Calculated properties

According to DFT (r2SCAN), Ba₂PtZn₇ in P4̄m2 has a principal EFG component V_zz at the Ba site of -3.90 ×10²¹ V/m², a quadrupole asymmetry parameter for barium of 0.48, an absolute value of the nuclear quadrupole coupling constant of barium of 22.3 MHz and a highest Ba NQR frequency of 11.5 MHz.
At the GW (G0W0 from PBEsol) level, C₇H₃F₂N in P2₁/m (pressurized to 1.5 GPa) shows a calculated E_gap of 5.70 eV.
According to DFT (r2SCAN), BaIr₂PdGa₄ in R3̄m has a mean density of states in a window of roughly ±0.2 eV centred on E_F of 0.343 states/eV per atom.
At the r²SCAN + spin-orbit coupling level, electrons in tungsten trioxide in P4/nmm (remark: The undoped crystal's own electrons and holes change the coefficient by 10 μV/K or more up to 10¹⁸ per cm³ at 900 K, and the second set's often at heavier doping and lower temperature too. Those values hang on the gap, and on giving electrons and holes the same relaxation time. r2SCAN usually makes a gap too narrow. HSE06 gives these bands a gap of 1.70 eV) shows a maximum PF/τ at 300 K of 14 ×10¹⁰ W/(m K² s), a maximum PF/τ at 600 K of 28 ×10¹⁰ W/(m K² s) and a maximum PF/τ at 900 K of 40 ×10¹⁰ W/(m K² s).
According to DFT (r2SCAN), Ru₇C in R3̄m has an atomic volume of 12.7 Å^3/atom.
According to PET-MAD-S 1.6 (machine-learned potential), B₃N₂P in Imm2 ((100) in-plane biaxial strain of -1%) has an energy difference ΔE with respect to the unstrained lattice of 3.240 meV atom⁻¹ and a half-trace of the in-plane stress tensor (compression negative) of -6.970 GPa.
According to SCAN+rVV10, Pt₂Si₃ in P4̄c2 has a calculated E_gap of 0.00 eV.
At the r²SCAN + spin-orbit coupling level, Fe₅Pt₆Zn in C2/m shows a μ₀M_spin of 1.26 T.
According to DFT (r2SCAN), HgZnBe₂Te₄ in I4̄ has an atomic volume of 26.8 Å^3/atom.
According to r²SCAN+rVV10, FrAs₄O₆I in P6/mmm has a density of states effective mass for electrons of 0.44 mₑ, a conduction-band effective DOS at 300 K of 7.3e+18 per cm³, a gap to the next-higher conduction band of 0.15 eV, a hole eff. mass of 0.98 mₑ, a m_dh* of 4.1 mₑ and a N_V (300 K) of 2.1e+20 per cm³.
According to TASK, InAlS₃ in R3c (-1.5% uniaxial strain parallel to [0001]) has a calculated E_gap of 3.11 eV.
At the DFT (r2SCAN) level, MnP-type FeAs in Pnma shows a square root of the per-axis mean-square displacement (MSD) of Fe at 0 K of 0.040 Å and a square root of the per-axis mean-square displacement (MSD) of As at 0 K of 0.036 Å.
At the r²SCAN+rVV10 shifted to the HSE06 gap level, C28H22Cl4O4 in P-1 shows a calculated excess of the optical onset over the energy gap of 0.07 eV, a photon energy at which the direct absorption coefficient reaches 10 μm⁻¹ of 1.31 eV and an ideal solar cell efficiency η (thickness L = 0.5 μm, direct absorption) of 27.8 %.
According to DD-r²SCANH, InGa₂Al₃As₆ in P3m1 (-0.8% uniaxial strain parallel to [112̄0]) has a calculated E_gap of 1.40 eV.
According to hybrid DFT (HSE06), SiSn in Imm2 (-3% uniaxial strain along [001]) has a calculated minimum vertical band gap of 0.375 eV.
According to DFT (r2SCAN), Ti2ZrC in C2/m has an atomic volume of 15.7 Å^3/atom.
At the r²SCAN+rVV10 level, (Al₂O₃)₀.₄₇(Y₂O₃)₀.₂₇(SiO₂)₀.₂₆₁ glass (remark: a learned potential made the glass) shows a harmonic specific heat at 100 K of 0.215 J/(g K), a harmonic specific heat at 150 K of 0.346 J/(g K), a harmonic specific heat at 200 K of 0.455 J/(g K), a harmonic specific heat at 250 K of 0.542 J/(g K), a harmonic specific heat at 300 K of 0.610 J/(g K) and a harmonic specific heat at 400 K of 0.703 J/(g K).
At the WC level, Sr₂InO₃Cl in P4/nmm (lattice parameters set to Ba₂InO₃Cl values) shows a calculated minimum vertical band gap of 2.493 eV.
At the r²SCAN+rVV10 level, a Fm3̄m HgF₂(100)/P6₃/mmc WSe₂(0001) junction, fit 2 shows a work of separation W_sep of 0.393 J/m2 and a minimum interfacial distance of 2.91 Å.
At the r²SCAN+U level, K2FeNp3O12 in P-1 shows a Np 5f orbital occupancy per atom of 3.5, a barycentre of the filled part of the Np 5f band referenced to the valence band edge E_v of -1.70 eV, an O 2p orbital occupancy per atom of 4.6 and a barycentre of the filled part of the O 2p band referenced to the valence band edge E_v of -2.33 eV.
At the r²SCAN+rVV10 shifted to the HSE06 gap level, KCaAs in P4/nmm shows a calculated excess of the optical onset over the energy gap of 0.28 eV, a photon energy at which the direct absorption coefficient reaches 10 μm⁻¹ of 2.81 eV, an α at 589 nm (direct transitions only) of 0.00 per μm and an ideal solar cell efficiency η (thickness L = 0.5 μm, direct absorption) of 12.1 %.
According to r²SCAN+rVV10, the (101) surface of YZr₄N₄ in C2/m has a specific surface energy of 1.71 J/m2.
According to r²SCAN+rVV10, C₇H₁₇Br₂MnNO₄ in P2₁ has an E_above_hull of 119 meV atom⁻¹, an atomisation energy per atom of 4.16 eV/atom and a crystallographic density D_x of 2.11 g/cm3.
According to DFT (r2SCAN), antimony trioxide in P4₂/nmc has an atomic volume of 16.7 Å^3/atom. In experiments on Sb2O3 (Fd-3m), the volume is 17.17 Å³/atom (diffraction).
At the r²SCAN with HSE06 band edges level, interstitial H in H-LaBO3 in P21/m (in the growth that favours it most) shows an E_form at the VBM (q = +1) of -1.62 eV and an E_form at the VBM (q = -1) of 4.85 eV.
According to DFT (r2SCAN), NiSi(101)/Si(111) contact with Sn dopant atoms on interfacial Si sites (0.97×10¹⁴ cm⁻²) (remark: an idealized interface; this method failed its lab check) has a segregation energy from bulk Si of -0.49 eV, a dopant energy at the interface relative to that in bulk NiSi of -1.10 eV and a ΔΦ_Bn (doped − undoped) of -0.02 eV.
According to r²SCAN+rVV10, Ba₂Mn₂Bi₂O in P6₃/mmc has a mean Bader charge on barium atoms of 1.34 e, a mean Bader charge on manganese atoms of 0.78 e, a mean Bader charge on bismuth atoms of -1.43 e and a mean Bader charge on oxygen atoms of -1.39 e.
At the DFT (r2SCAN) level, the (001) surface of SrGe in P212121 shows a specific surface energy of 0.66 J/m2.
At the DFT (r2SCAN) level, HfZr₇ in Immm shows an elastic stiffness C44 of 43.3 GPa, an elastic stiffness C55 of 36.7 GPa and an elastic stiffness C66 of 44.7 GPa.
At the DFT (r2SCAN) level, SrAlON in Pca21 (remark: signs depend on the cell's orientation) shows a purely electronic Pockels coefficient r33 of -0.99 pm/V, a purely electronic Pockels coefficient r42 of 0.36 pm/V, a purely electronic Pockels coefficient r23 of 0.35 pm/V, a purely electronic Pockels coefficient r51 of 0.23 pm/V and a purely electronic Pockels coefficient r13 of 0.23 pm/V.
At the DFT (r2SCAN) level, IrAsSe in P2₁3 shows a modulus of elasticity in shear of 111 GPa, a Young's modulus (Y) of 272 GPa, a Poisson's ratio σ of 0.23, a crystallographic density D_x of 10.8 g/cm3, an incompressibility K of 168 GPa and a universal anisotropy factor A_U of 0.24. In the lab, IrAsSe (pyrite-type derivative) shows a density of 10.97 g/cm³ (298 K, X-ray density).
According to r²SCAN+rVV10, a C2/m Ga₂O₃(100)/P4̄m2 InGaAs₂(100) [zincblende (110)] junction, fit 2 has a work of separation W_sep of 0.493 J/m2, a minimum interfacial distance of 2.23 Å and a potential step due to the interface dipole of 0.235 eV.